We ran MACE-MPA-0 (machine-learned potential) on AlAu2Cu5 in I4/mmm (remark: without LO-TO splitting) and found that its ω_max(Γ) is 276 1/cm.
We ran r2SCAN on Mg5O6Zn in P-3m1 and found that its V/N is 9.3 Å³ per atom.
When AlCa6Zn2 in Immm is calculated with r2SCAN, the E_form is -0.17 eV per atom.
When CoGeMn in P-62m is calculated with MS-PBEl, the density of states within about 0.2 eV of the Fermi energy is 0.428 states/eV per atom, the spin polarisation in the vicinity of the Fermi level is -57.10 % and the highest spin magnetic moment among all atomic sites is 3.413 μ_B. Experiment gives CoGeMn (hexagonal Ni2In-type, P63/mmc) an ordered moment of 2.4 μB (for Mn, NMR).
We ran r²SCAN with spin–orbit coupling on AlGaSeTe3Zn in P1 and found that its Seebeck coefficient S of the undoped material in its most conductive direction at 900 K is -48 uV/K, its intrinsic thermopower along the second most conductive direction at 900 K is -74 uV/K and its intrinsic S at T = 900 K along the principal axis with the smallest σ is -389 uV/K.
We ran Boltzmann equation in r²SCAN+rVV10, with Zn's mass set to 112.4 on CdZnSn2As4 in I-4 (temperature: 300, mass of: Zn, mass: 112.4) and found that its κl,avg (300 K, BTE, r2SCAN, mass of one element modified) is 11.47 W m-1 K-1, its largest eigenvalue of κ_lat (r2SCAN, phonon BTE, T = 300 K, one element's mass altered) is 11.47 W m-1 K-1, its κ_lat along the lowest-conductivity axis (T = 300 K, BTE, r²SCAN, mass of one atomic species changed) is 11.46 W m-1 K-1, its r2SCAN-BTE phonon thermal conductivity anisotropy factor (highest/lowest direction) at room temperature after changing the atomic mass of one element is 1.00, its κ_lat (avg., isotopically pure, 300 K, r2SCAN-BTE, mass of one element modified) is 11.71 W m-1 K-1 and its mean relative phonon linewidth at room temperature (BTE, r2SCAN, one element's mass changed) is 1.14 %.
We ran r²SCAN+rVV10 on BaCaGaPd in R3m and found that its magnetization is 0.001 T and its spin polarization at the Fermi level is -27 %.
We ran r2SCAN on BaInNpO6 in P-31c and found that its calculated Eg (direct) is 1.36 eV and its calculated energy gap including spin-orbit interaction is 1.09 eV.
When a sheet of CuSe2Cl in P21/c (5 layers) is calculated with HISS+SOC, the electron band mass is 0.99 mₑ.
When Mg2MnSnO6 in R3 is calculated with r²SCAN+U, the calculated band-gap energy is 2.35 eV.
When As5Ga4In in I-4 is calculated with PBEsol, the E_form is -0.29 eV per atom.
We ran r²SCAN+U on CsFeO6Os in P312 and found that its net magnetic moment μ is 0.00 μB/atom.